Benchmark for antifluorite Na2S (Fm-3m)

Static dielectric constant. Calculations give 6.977 with DFT (PBE), 6.17 with r2SCAN meta-GGA, 6.72 with DFT (PBEsol) and 6 with r²SCAN+rVV10. Experiment gives 5.

C12. Calculations give 16.93 GPa with PET-OMAD-S (machine-learned potential), 17.2 GPa with r2SCAN meta-GGA, 16.8 GPa with BEEF-vdW, 16.3 GPa with rev-vdW-DF2, 13.6 GPa with BLYP, 15.3 GPa with DFT (PBE), 17.5 GPa with r²SCAN0, 16.59 GPa with DFT (PBEsol), 17.8 GPa with r²SCAN+D4, 19.8 GPa with DFT-LDA, 19.65 GPa with PET-OMat-S (machine-learned potential), 16.6 GPa with PBE0, 16.7 GPa with HSE06 hybrid DFT and 18.3 GPa with r²SCAN+rVV10. In the lab it is 33.4 GPa (antifluorite).

Volume. Calculations give 22.45 Å³/atom with mBEEF, 23.52 Å³/atom with PW91, 22.52 Å³/atom with SCAN, 23.56 Å³/atom with revTPSS, 21.75 Å³/atom with DFT-LDA, 23.58 Å³/atom with vdW-DF-cx, 23.79 Å³/atom with vdW-DF2, 22.85 Å³/atom with r2SCAN meta-GGA, 22.25 Å³/atom with PET-OMat-S+D3(BJ) (machine-learned potential), 23.12 Å³/atom with PBE0, 23.11 Å³/atom with optB86b-vdW, 23.09 Å³/atom with WC, 23.74 Å³/atom with MACE-MPA-0 (machine-learned potential) and 22.2 Å³/atom with PBE+D3(BJ). In the lab it is 23.39 Å³/atom (diffraction).

Entropy at 300 K. Calculations give 97.59 J/(K mol Na2S) with PET-OMAD-S (machine-learned potential), 97.47 J/(K mol Na2S) with DFT (PBE), 92.28 J/(K mol Na2S) with DFT-LDA and 95.61 J/(K mol Na2S) with DFT (PBEsol). Experiment gives 97.91 J/(mol K) (standard entropy).

Formation energy. Calculations give -1.084 eV/atom with DFT (PBE), -1.186 eV/atom with PBE0, -1.172 eV/atom with HSE06 hybrid DFT, -1.31 eV/atom with r²SCAN0, -1.277 eV/atom with PET-OMATPES (a learned potential that was trained on r²SCAN), at its own relaxed structure and not DFT's, -1.284 eV/atom with r2SCAN meta-GGA, -1.153 eV/atom with DFT-LDA, -1.215 eV/atom with optB88-vdW, -1.073 eV/atom with PET-OMat (a learned potential that was trained on PBE), at its own relaxed structure and not DFT's, -1.359 eV/atom with PET-MAD-S 1.6+D3(BJ) (machine-learned potential), -1.072 eV/atom with DFT (PBEsol), -1.33 eV/atom with the RPA on formation and cohesion (on r²SCAN's orbitals), -1.049 eV/atom with revPBE and -1.183 eV/atom with revPBE+D3. Experiment gives -372 kJ/mol, or -1.29 eV/atom (formation enthalpy, cubic, 298 K).

Lattice constant a. Calculations give 6.506 Å with r2SCAN meta-GGA, 6.624 Å with BLYP, 6.481 Å with MS2, 6.525 Å with rev-vdW-DF2, 6.561 Å with DFT (PBE), 6.522 Å with PBE0, 6.52 Å with rVV10, 6.504 Å with DFT (PBEsol), 6.558 Å with B3LYP, 6.664 Å with revPBE, 6.384 Å with DFT-LDA, 6.52 Å with HSE06 hybrid DFT, 6.452 Å with r²SCAN+D3 and 6.509 Å with r²SCANh. In the lab it is 6.53 Å (fluorite, X-ray diffraction), 6.539 Å (antifluorite), 6.547 Å (anti-fluorite) and 6.526 Å (antifluorite).

C11. Calculations give 55 GPa with optB86b-vdW, 56.57 GPa with PET-OMat-S+D3(BJ) (machine-learned potential), 57.2 GPa with PBE0, 55.42 GPa with DFT (PBEsol), 56.2 GPa with vdW-DF3-opt2, 53.71 GPa with DFT (PBE), 57.3 GPa with HSE06 hybrid DFT, 54.1 GPa with vdW-DF2, 56.3 GPa with B3LYP, 61 GPa with DFT-LDA, 58.9 GPa with r²SCAN+rVV10, 58.4 GPa with HSEsol, 50.2 GPa with revPBE and 58 GPa with r2SCAN meta-GGA. Measurements give 81.4 GPa (antifluorite).

Density. Calculations give 1.88 g/cm³ with r²SCANh, 1.88 g/cm³ with r2SCAN meta-GGA, 1.882 g/cm³ with DFT (PBEsol), 1.9 g/cm³ with r²SCAN+rVV10 and 1.835 g/cm³ with DFT (PBE). Experiment gives 1.856 g/cm³ (C1) and 1.86 g/cm³ (298 K).

Cohesive energy. Calculations give 2.91 eV/atom with the RPA on formation and cohesion (on r²SCAN's orbitals), 3 eV/atom with diffusion Monte Carlo, on the r²SCAN structure, 3.01 eV/atom with diffusion Monte Carlo on cohesion (with LDA's fixed nodes), 2.82 eV/atom with DFT (PBE), 3.05 eV/atom with AFQMC, on the r²SCAN structure, 2.98 eV/atom with r2SCAN meta-GGA, 3.05 eV/atom with r²SCAN+rVV10 and 2.91 eV/atom with RPA, on the r²SCAN structure. Experiment gives 208 kcal/mol, or 3.01 eV per atom (298 K).